Task: estimate the r²SCAN result for orthorhombic Hf₃ZrN in Immm.
Answer: E_f -0.73 eV/atom

Task: estimate the r²SCAN result for orthorhombic TiP₂ in Pnma.
Answer: average self-force constant of Ti 222 N/m and average self-force constant of P 157 N/m

Q: What does rSCAN give for monoclinic La₃Ni₄Ga₂ in C2/m (+1.6% isotropic strain within the (100) plane)?
A: The DOS within ~0.2 eV of EF is 0.743 states/eV per atom.

Task: estimate the HSE result for tetragonal Ca₃FeAlHf₂SiO₁₂ in I4̄2d.
Answer: computed smallest direct gap 4.48 eV and bandgap calculated with spin–orbit coupling (SOC) 4.47 eV

Task: estimate the r²SCAN result for rhombohedral Mg₃Hg₄Se₇ in R3m.
Answer: E_f -0.77 eV/atom

Q: What does r2SCAN+rVV10 give for Fm3̄m HfN(100)/Fddd Sc₂S₃(001) (remark: this method failed a lab check: work of separation)?
A: The work of separation is 1.28 J/m².

Task: estimate the r²SCAN result for trigonal SrCa₂N₂ in P3̄m1.
Answer: Fröhlich coupling constant α for electrons 1.32, polaron binding energy for electrons 63 meV, polaronic electron mass 0.36 m_0, valence-band Fröhlich constant 3.23, binding energy E_pol of a hole polaron 159 meV and hole-polaron mass m_pol 3.6 m_0

Task: estimate the PBEsol+DMFT at 600 K with a fixed double counting, paramagnetic result for tetragonal GdFe₂B₂ in I4/mmm.
Answer: DMFT spectral gap in the paramagnetic state 0.0 eV, m*/m_DFT from DMFT 1.84, Sommerfeld coefficient γ per formula unit from DMFT 33.3 mJ/(mol K²), highest DMFT-calculated instantaneous local moment along the quantization axis 1.87 μB and largest dynamically screened local magnetic moment along a single axis in the paramagnetic phase (DMFT) 0.69 μB

Q: What does r2SCAN+rVV10 give for the (130) face of orthorhombic BaDyCuTe₃ in Cmcm (Cu-terminated, with Ba beneath) (remark: 4f levels left out)?
A: The tensile surface stress τ averaged over in-plane directions is 0.6 N/m.

Q: What does r²SCAN give for double perovskite NaLa₂TaO₆ (-0.5% isotropic strain within the (001) plane)?
A: The cell volume per atom is 13.8 Å³ per atom.

Task: estimate the r²SCAN result for orthorhombic CrIrO₄ in Cmmm (remark: the magnetic order is undecided).
Answer: total magnetic moment per atom 0.23 μB/atom

Task: estimate the PBEsol+DMFT at 600 K with a fixed double counting, paramagnetic result for Co3PdCu4 in P4/mmm (double counting: fixed, bands: pbesol, kelvin: 600).
Answer: DMFT spectral gap in the paramagnetic state 0.0 eV, m*/m_DFT from DMFT 2.40, Sommerfeld coefficient γ per formula unit from DMFT 57.4 mJ/(mol K²), largest dynamically screened local magnetic moment along a single axis in the paramagnetic phase (DMFT) 1.00 μB and highest DMFT-calculated instantaneous local moment along the quantization axis 1.67 μB

Task: estimate the GGA-PBEsol result for tetragonal RbHgF in P4/nmm.
Answer: frequency of the lowest Γ-point optical mode (negative values denote imaginary frequencies) 22.27 1/cm, average ε∞ 8.096 and long-wavelength index of refraction (isotropic average) 2.845

Task: estimate the MACE-MPA-0 (machine-learned potential) result for tetragonal BaZn₂Bi₂ in I4/mmm.
Answer: frequency of the lowest Γ-point optical mode (negative values denote imaginary frequencies) 51.80 1/cm

Q: What does r²SCAN give for orthorhombic SrAg₂InGe in Imm2?
A: The shortest Ag–Ge distance is 2.57 angstrom, the shortest In–Ge distance is 2.76 angstrom and the shortest Sr–Ge distance is 3.38 angstrom.

Task: estimate the HSE06 + spin-orbit coupling result for In0.0625Al0.75Ga0.1875Sb/InAs on In0.1875Ga0.8125Sb(001).
Answer: conduction band offset Ec(InAs) − Ec(In₀.₀₆₂₅Al₀.₇₅Ga₀.₁₈₇₅Sb) -1.46 eV, valence band offset Ev(In₀.₀₆₂₅Al₀.₇₅Ga₀.₁₈₇₅Sb) − Ev(InAs) 0.189 eV, computed band gap Eg of In₀.₀₆₂₅Al₀.₇₅Ga₀.₁₈₇₅Sb 1.41 eV and computed band gap Eg of InAs 0.139 eV

Task: estimate the r²SCAN result for tetragonal CaZr(AsO₄)₂ in I4̄m2.
Answer: maximum Pockels coefficient r_max 3.59 pm/V, max. electro-optic FOM (n³r) 25.3 pm/V and maximum n³r/ε with ε along the applied field 2.32 pm/V

Task: estimate the r2SCAN with HSE06 band edges result for the Ge self-interstitial (Geᵢ) in monoclinic Ge(TeO₃)₂ in P2₁/c (remark: further charges may be stable).
Answer: trap level Et − Ev (4+/2+) 0.87 eV, trap depth Ec − Et (4+/2+) 4.50 eV, trap level Et − Ev (2+/+) 2.71 eV, trap depth Ec − Et (2+/+) 2.66 eV, trap level Et − Ev (+/0) 2.85 eV and trap depth Ec − Et (+/0) 2.53 eV

Q: What does r2SCAN+rVV10 give for monoclinic Rb₆AuBr₃Cl₂ in C2/m?
A: The hull distance is 27 meV/atom, the atomisation energy per atom is 3.09 eV/atom, the ρ_calc is 3.68 g/cm³ and the formation energy with SOC is -1.756 eV/atom.

Q: What does r2SCAN, harmonic give for rhombohedral Sc₅Hf₃N₈ in R3̄m (element: N)?
A: The lowest zone-center optical phonon frequency from r2SCAN (imaginary modes shown as negative) is 131 1/cm, the largest vibrational wavenumber at the Brillouin-zone centre (r2SCAN, LO shift omitted) is 618 1/cm, the ω_min at cell-doubling q-points (r2SCAN, negative if imaginary) is 98 1/cm, the frequency of the leading phonon instability in r²SCAN (negative, 0 if no mode is unstable) is 0 1/cm, the maximum phonon frequency (r2SCAN) is 618 1/cm and the phonon DOS centroid (r2SCAN) is 366 1/cm.

As measured, unstrained C18H14N2S4 (P21/c) has a volume of 11.28 Å³/atom (295 K, diffraction).
Q: What does rVV10 give for monoclinic C₁₈H₁₄N₂S₄ in P2₁/c (-0.5% isotropic strain within the (100) plane)?
A: The cell volume per atom is 10.9 Å³ per atom.

Task: estimate the r²SCAN result for Hf5TiRu4 in P4/mmm.
Answer: normalized volume derivative of the magnetic moment, (V/M)(dM/dV) 0.14 and bulk modulus 169 GPa

Q: What does HSE06 + spin-orbit coupling give for electron transport in orthorhombic ScNbO₄ in Pnc2?
A: The Seebeck coefficient at 600 K and a carrier concentration of 1e+18 cm⁻³ is -782 uV/K, the Seebeck coefficient at 600 K and a carrier concentration of 1e+19 cm⁻³ is -584 uV/K, the Seebeck coefficient at 600 K and a carrier concentration of 1e+20 cm⁻³ is -387 uV/K and the Seebeck coefficient at 600 K and a carrier concentration of 1e+21 cm⁻³ is -199 uV/K.

Q: What does AM05 give for LaCuO2 in P63/mmc?
A: The E_f is -2.27 eV/atom.